According to HSE06, a Sb_Ge center in amorphous germanium-oxygen (33.3 at.% Ge and 66.7 at.% O) (mean across sites) (remark: this method missed its lab check; a learned potential made the glass) has a vertical level position in the gap measured from EV, charge change +1 to 0 of 4.77 eV, a vertical charge transition level below the CBM, charge +1 to 0 of 0.46 eV, a vertical level position in the gap measured from EV, charge change 0 to +1 of 1.31 eV, a vertical charge transition level below the CBM, charge 0 to +1 of 3.92 eV, a vertical level position in the gap measured from EV, charge change 0 to -1 of 4.86 eV and a vertical charge transition level below the CBM, charge 0 to -1 of 0.36 eV.

According to HSE06, a V_N center in MgTiN2 [R-3m, no. 166] (remark: By its imaginary polar vibration the perfect crystal would distort at 0 K, and these numbers are for the undistorted form) has a triple donor level (3+/2+) above Ev of 0.89 eV and a triple donor level (3+/2+) below Ec of 0.40 eV.

At the PET-MAD-S 1.6 (machine-learned potential) level, Sc2SiTe [R3m, no. 160] shows a ΔHf of -1.01 eV/atom.

At the r2SCAN+rVV10 level, Al2Te5 [Cmc21] shows a mean Al Bader volume of 8.5 Å^3 and a mean Te Bader volume of 42.7 Å^3.

According to r2SCAN+U, SrMoF6 [P-1, no. 2] has an E_above_hull of 0.0 meV per atom and a ρ_calc of 4.71 g cm⁻³.

According to r²SCAN, TlAgSrF6 [P42nm, no. 102] has a me* in the ab plane of 0.66 m_0 and an electron effective mass along the c axis of 0.63 m_0.

At the HSE06 level, Ca4AuSnN2 (010) [Amm2, no. 38] (3.5 Å slab) (remark: doubtful: it includes the strain energy of another functional's geometry) shows a surface formation energy of 0.85 J/m².

According to r2SCAN+rVV10, tetragonal CoSn2 (100) on top of hexagonal AlN (0001)A has a shortest interatomic distance across the interface of 2.15 Å and a dipole potential step across the interface of 1.77 eV.

At the r²SCAN level, Ba5GaSi2 [I4/mcm] shows a Si–Si nearest-neighbor distance of 2.45 Å, a minimum barium–silicon bond distance d_min of 3.43 Å and a minimum barium–gallium bond distance d_min of 3.69 Å.

According to r2SCAN+rVV10, Zr5P2S4 [R-3m] has an elastic modulus c11 of 161 GPa, an elastic modulus c12 of 60.5 GPa, an elastic modulus c13 of 38.9 GPa, an elastic modulus c33 of 100 GPa, an elastic modulus c44 of 28.9 GPa and an elastic modulus c14 of 7.6 GPa.

At the r²SCAN level, SrCa4Mg5 [P4/mmm] shows a λ at the reflectance dip of 400 nm and a reflectivity at the bottom of the spectral dip of 54 %.

According to r2SCAN+rVV10 with HSE06 band edges, R3m BaTiO3(11-20) on P-4m2 InGaSb2(100) [zincblende (110)] has a VBO (film relative to the substrate) of -2.86 eV and a CBO (film relative to the substrate) of 0.69 eV.

According to PBEsol + SOC, ordered W0.75Mo0.25 [Immm, no. 71] has a room-temperature resistivity of 5.9 μΩ-cm.

At the HSE06 level, AgCoF5 [C2/c, no. 15] shows a theoretical bandgap energy of 2.84 eV.

According to r²SCAN, Na2IrCuH6 [P-3m1] has a me* in the ab plane of 0.63 m_0 and an electron effective mass along the c axis of 0.43 m_0.

At the r2SCAN and r2SCAN+rVV10 level, CAs2O5 [P1, no. 1] shows a largest component of the Pockels tensor of 11.1 pm/V, a maximum n³r of 65.0 pm/V and a largest n³r divided by the dielectric constant along the field of 8.79 pm/V.

At the r²SCAN level, zinc monoxide [P3m1, no. 156] shows a ratio of bulk modulus to shear modulus of 3.62, a longitudinal sound velocity vL of 5.99 km/s, a shear sound velocity of 2.69 km/s, a vm of 3.03 km/s, a T_Debye of 397 K and a minimum lattice thermal conductivity of 1.2 W/mK. When ZnO (P63mc) is measured, the longitudinal speed of sound is 6.4 km/s (300 K), the transverse speed of sound is 2.72 km/s and the Debye temperature is 414 K (calorimetric, T→0 limit from published cryogenic heat capacities).

At the vdW-DF2 level, AuBe5-type ZrNi5 [F-43m, no. 216] shows a μ_spin(Zr) of 0.01 μB and a μ_spin(Ni) of 0.24 μB.

At the r²SCAN level, ordered Ba0.5Ca0.5RhIn2 [Amm2, no. 38] shows a bulk modulus B of 57 GPa.

At the HSE06 level, a random alloy of Mg1.476Mn0.524Si [Fm-3m] shows a theoretical bandgap energy of 0.32 eV.

At the r2SCAN+rVV10 level, hexagonal Hf (10-10) on top of cubic RhSi (100) shows an ideal work of separation (W_sep) of 3.90 J/m², a shortest interatomic distance across the interface of 2.59 Å and a contact potential difference Φ(film) − Φ(substrate) of -0.644 eV.

At the r2SCAN+U level, InVF3 [Pm-3m, no. 221] shows an E_above_hull of 61 meV per atom and a ρ_calc of 5.04 g cm⁻³.

According to r²SCAN, Ti4PdIn [P4/mmm, no. 123] has a bulk modulus B of 128 GPa.

According to r²SCAN, HfZn3 [Cmcm, no. 63] has a Hf 5d PDOS per atom integrated over occupied states of 4.0, an EF-referenced center of mass of the occupied Hf 5d partial DOS of -2.23 eV, a Zn 3d PDOS per atom integrated over occupied states of 9.9 and an EF-referenced center of mass of the occupied Zn 3d partial DOS of -7.63 eV.